| crystal | space group | case | method | remark | result | experimental value |
|---|---|---|---|---|---|---|
| SbBr₂F | Cm | - | optB86b-vdW | - | magnetic moment 0.0 μB per atom | - |
| scheelite-type barium molybdate | - | - | DFT (PBEsol) | without LO-TO splitting | highest zone-center phonon 886 cm⁻¹ | highest zone-centre phonon = 892 cm⁻¹ (spontaneous Raman) |
| gamma-iron oxyhydroxide | Cmc2₁ | - | spin-polarised G0W0 from r²SCAN | - | margin from the conduction edge up to the lowest empty d level by G0W0 from r2SCAN 0.00 eV | - |
| InOF (indium oxyfluoride) | Fddd | - | DFT (r2SCAN) | - | volume 13 Å³ per atom | volume = 12.48 Å³/atom (diffraction) |
| WYN₃ | Cc | - | DFT (r2SCAN) | - | volume 12 Å³ per atom | - |
| zinc-blende CdTe | F-43m | +1% biaxial strain in the (001) plane | bond-order (force field) | - | volume 34 Å³ per atom | unstrained CdTe (F-43m): volume = 34.01 Å³/atom (diffraction) |
| BiTi2PS2 | R-3m | - | DFT (r2SCAN) | - | magnetic moment 0.0 μB per atom | - |
| AuPt₃ | Pm-3m | - | PET-OMAD-S (machine-learned potential) | - | volume 15 Å³ per atom | - |
| Zn2CoMoO6 | R3 | - | r²SCAN+U | - | volume 11 Å³ per atom | - |
| Ti₄ON₃ | Pm-3m | - | DFT (PBE) | - | volume 10 Å³ per atom | - |
| B4 magnesium sulfide | - | - | LDA (VWN) | - | computed smallest direct gap 3.200 eV | - |
| YCl3 | P63/m | - | DFT (r2SCAN) | - | bulk modulus 31 GPa | - |
| alpha-cristobalite beryllium fluoride | P4₁2₁2 | - | DFT (r2SCAN) | - | volume 12 Å³ per atom | BeF2 (P6222): volume = 12.43 Å³/atom (diffraction) |
| MgZn3O4 | P3m1 | - | PBE+D3 | - | computed widest gap near the Fermi level 1.404 eV; computed gap between filled and empty levels 1.404 eV | Mg0.25Zn0.75O (alloy, wurtzite, P63mc): band gap = 3.8 eV (film, 300 K, optical absorption) |
| Na₂Te₅ | P-1 | - | DFT (r2SCAN) | - | electronic permittivity 17.12 | - |
| PtHf₂ | I4/mmm | - | DFT (r2SCAN) | - | volume 19 Å³ per atom | - |
| Co₆Re₆Si | R-3m | - | DFT (r2SCAN) | - | magnetic moment 0.0 μB per atom | - |
| La2TeS2 | Immm | - | hybrid DFT (HSE06) | - | computed least direct gap 3.00 eV | - |
| wurtzite MgO | P63mc | - | DFT (PBEsol) | - | lowest optical phonon at the zone centre (negative if imaginary) 190.9 cm⁻¹; mean lattice thermal conductivity at 300 K 96.03 W/(m K); lattice thermal conductivity across the c axis at 300 K 87.07 W/(m K); lattice thermal conductivity along the c axis at 300 K 114.0 W/(m K); mean lattice thermal conductivity at 300 K with a single isotope of each element 105.5 W/(m K) | MgO (Fm-3m): thermal conductivity = 37.7 W/(m K) (298 K), thermal conductivity = 38 W/(m K) (polycrystal, 311 K, spectroscopically pure), thermal conductivity = 53 W/(m K) (300 K, time-domain thermoreflectance) |
| RhAsI | P3m1 | sheet, 2 layers thick | PBE+D3(BJ) | - | cleavage energy 0.8 J/m² | - |
| RuFe2Pt | P4/mmm | -0.5% biaxial strain in the (001) plane | PET-OMat-S (machine-learned potential) | - | energy relative to the unstrained cell 0.388 meV/atom; mean in-plane stress, positive in tension -0.963 GPa | - |
| Co₄LuB₄ | P4₂/nmc | - | DFT (PBE) | - | magnetic moment 0.0 μB per atom | - |
| CrCl₂ (chromium(II) chloride) | Pnnm | u: 5.7, double counting: following, kelvin: 600 | PBEsol+DMFT at 600 K with U = 5.7 eV | - | magnetic ions' share of the states at the poorer edge of the gap by DMFT, taken as 0 if there is no gap or a wide band sets it 77 % | - |
| beta-cadmium oxalate | - | - | DFT (r2SCAN) | - | electronic permittivity 3.00 | - |